Q: What does rev-vdW-DF2 give for Ni3 W1 (No. 223)?
A: The average DOS within approximately ±0.2 eV of the Fermi level is 0.264 states/eV per atom.

Q: What does PBEsol give for Mo3 W5 (No. 5)?
A: The average DOS within approximately ±0.2 eV of the Fermi level is 0.530 states/eV per atom, the isotropic shear modulus μ (Hill approximation) is 140.6 GPa, the modulus of elasticity (Hill average) is 365.8 GPa, the Poisson's ratio from the Hill-averaged bulk and shear moduli is 0.301, the polycrystalline longitudinal sound velocity is 5.540 km/s and the aggregate shear-wave velocity VS is 2.954 km/s.

Q: What does r2SCAN give for Au1 Cu1 Sn1 (No. 139) (+3% biaxial strain in the (001) plane, other dimensions held)?
A: The average DOS within approximately ±0.2 eV of the Fermi level is 0.311 states/eV per atom, the strain energy is 18.45 meV atom⁻¹ and the average in-plane stress (tensile positive) is 5.039 GPa.

As measured, unstrained CrPt3 (Pm-3m) has an ordered moment of 2.88 μB (for Cr, polarized neutron diffraction).
Q: What does r2SCAN+SOC give for L12 CrPt3 (Pm-3m) (+1.5% biaxial strain in the (110) plane)?
A: The average DOS within approximately ±0.2 eV of the Fermi level is 1.226 states/eV per atom, the largest single-site spin moment (m_max) is 3.263 μB and the largest absolute orbital contribution to an atom's magnetic moment is 0.151 μB.

Task: estimate the optPBE-vdW result for IrPt8 (I4/mmm).
Answer: average DOS within approximately ±0.2 eV of the Fermi level 1.816 states/eV per atom

Q: What does HSE06 give for the (10-10) surface of Al1 La1 Pt4 Zn2 (No. 166) (3.7 Å film)?
A: The average DOS within approximately ±0.2 eV of the Fermi level is 0.248 states/eV per atom.

Q: What does mBEEF give for Au1 Ba1 Mg1 (No. 129)?
A: The average DOS within approximately ±0.2 eV of the Fermi level is 0.716 states/eV per atom.

Task: estimate the SCAN result for Al1 Hf2 O1 (No. 194).
Answer: average DOS within approximately ±0.2 eV of the Fermi level 0.486 states/eV per atom

Task: estimate the TPSS result for Nb1 P2 Sc1 (No. 123).
Answer: average DOS within approximately ±0.2 eV of the Fermi level 0.541 states/eV per atom and average Fermi velocity 6.014 10⁵ m/s

Task: estimate the PBEsol result for Ge1 Mn1 Mo1 (No. 189).
Answer: average DOS within approximately ±0.2 eV of the Fermi level 0.682 states/eV per atom, spin polarization ratio near the Fermi energy 14.06 % and largest single-site spin moment (m_max) 1.531 μB

Q: What does r2SCAN give for SrAg6Si2 (P4/mmm) (on the lattice of CaAg6Si2)?
A: The average DOS within approximately ±0.2 eV of the Fermi level is 0.276 states/eV per atom, the elastic constant C11 is 149.0 GPa, the elastic constant C13 is 86.18 GPa and the elastic constant C44 is 55.66 GPa.

Task: estimate the AM05 result for Ge1 Si1 Sn2 (No. 25).
Answer: average DOS within approximately ±0.2 eV of the Fermi level 0.063 states/eV per atom, isotropic shear modulus μ (Hill approximation) 32.19 GPa, modulus of elasticity (Hill average) 80.65 GPa, Poisson's ratio from the Hill-averaged bulk and shear moduli 0.253, hardness (Vickers, empirical estimate) 4.861 GPa and polycrystalline longitudinal sound velocity 4.400 km/s

Task: estimate the rVV10 result for Se4 Y3 (No. 166).
Answer: average DOS within approximately ±0.2 eV of the Fermi level 0.286 states/eV per atom, isotropic shear modulus μ (Hill approximation) 18.82 GPa, modulus of elasticity (Hill average) 48.65 GPa, elastic constant C11 87.16 GPa, elastic constant C12 25.66 GPa and elastic constant C13 21.52 GPa

Task: estimate the BEEF-vdW result for Br1 Cl4 Cs2 I1 Mo1 (No. 107).
Answer: average DOS within approximately ±0.2 eV of the Fermi level 0.748 states/eV per atom, spin polarization ratio near the Fermi energy 100 % and largest single-site spin moment (m_max) 1.727 μB

Task: estimate the HSE06 result for Cu2 In1 Mn1 Se4 (No. 121).
Answer: average DOS within approximately ±0.2 eV of the Fermi level 0.329 states/eV per atom, spin polarization ratio near the Fermi energy 98.93 % and largest single-site spin moment (m_max) 4.434 μB

In the lab, SrRuO3 (perovskite, Pnma) shows an ordered moment of 1.4 μB (for Ru, neutron diffraction).
Task: estimate the r2SCAN+D3(BJ)-ATM result for SrRuO3 (Imma).
Answer: average DOS within approximately ±0.2 eV of the Fermi level 0.238 states/eV per atom, spin polarization ratio near the Fermi energy -99.12 % and largest single-site spin moment (m_max) 1.250 μB